| crystal | space group | case | method | remark | result | measured |
|---|---|---|---|---|---|---|
| Li2CuVS4 | I-4 | - | HSE06 | - | computed band gap 1.53 eV | - |
| LiCo2Se2 | Cmcm | - | r²SCAN | - | net magnetic moment 0.00 μB per atom | - |
| HfSnS3 | R-3 | - | HSE06 | - | computed band gap 1.06 eV | - |
| HfNbSi2 | R-3m | - | PBE | - | volume 18.1 Å³ per atom | - |
| LaCoRuAs2 | Cccm | - | r²SCAN | - | net magnetic moment 0.00 μB per atom | - |
| CeSmAl2O6 | Pmc21 | - | PBE | - | bulk modulus 177 GPa | - |
| HgZn3Te4 | P3m1 | +3% biaxial strain in the (11-20) plane, other dimensions held | PBEsol | - | energy relative to the unstrained cell 15.95 meV/atom; mean in-plane stress, positive in tension 2.967 GPa | - |
| ZrSnO4 | Pmmm | - | r2SCAN+rVV10 | - | computed band gap 2.66 eV | - |
| Chevrel-phase HgMo6S8 | - | - | r2SCAN, for the best-conducting or the mean polarisation | above a zero of ε1 at 0.70 eV that is too damped to count | energy of the lowest plasmon for the best-conducting or the mean polarisation 22.09 eV | - |
| LiAgB2 | P3m1 | - | r²SCAN | - | volume 11.7 Å³ per atom | - |
| VWN | P4/nmm | - | PET-MAD-S 1.6 (machine-learned potential) | - | lowest optical phonon at the zone centre (negative if imaginary) 76.86 cm⁻¹ | - |
| CaIn2AsP | P-3m1 | - | PBE | - | computed band gap 0.08 eV | - |
| AuAg2Br3 | Cmcm | - | SevenNet-0 (machine-learned potential) | doubtful: it relaxed to a cell whose proportions differ from the given one's by over 8%; without LO-TO splitting | highest zone-center phonon frequency 152 cm⁻¹ | - |
| CsV3O6(TeO3)2 | P63 | - | r2SCAN, of the electrons alone, at long wavelengths | - | refractive index 2.140; birefringence 0.184 | - |
| Ba2MnSbO6 | R-3m | - | PBE+U | - | density 6.03 g/cm³ | - |
| TaNb2 | Fd-3m | - | r²SCAN | - | resistivity at 300 K 30.0 μΩ cm | - |
| Nowotny–Juza LiCdAs | - | (110) face, t_film = 11.2 Å | HSE06 | - | computed smallest direct gap 1.047 eV | - |
| marcasite FeTe2 | Pnnm | - | PBEsol | - | lowest optical phonon at the zone centre (negative if imaginary) 114.9 cm⁻¹ | - |
| RbSnBi | Pnma | - | PBE | - | density 5.27 g/cm³; energy above competing phases -6 meV/atom; cohesive energy 2.41 eV/atom; states at Fermi level 0.06 per eV per atom | - |
| rutile MgF2 | - | under an applied pressure of 2 GPa | PBEsol | without LO-TO splitting | highest zone-center phonon frequency 515 cm⁻¹ | MgF2 (P42/mnm) at ambient pressure: highest zone-centre phonon 515 cm⁻¹ (polarized Raman scattering at room temperature) |
| rock salt LaSb | - | - | r2SCAN+rVV10 | - | density 6.20 g/cm³; energy above competing phases -274 meV/atom; cohesive energy 5.01 eV/atom; states at Fermi level 0.07 per eV per atom | cohesive energy 913 kJ/mol (heats of formation) |
| Rb2Cr3O6 | P-31m | - | r2SCAN+U | - | volume 13.7 Å³ per atom | - |
| Nb3CN | R3m | - | r2SCAN+D3(BJ)-ATM | - | computed band gap 0.00 eV | - |
| Sc4AlN5 | C2/m | - | PET-OMAD-S (machine-learned potential) | - | bulk modulus 209 GPa | - |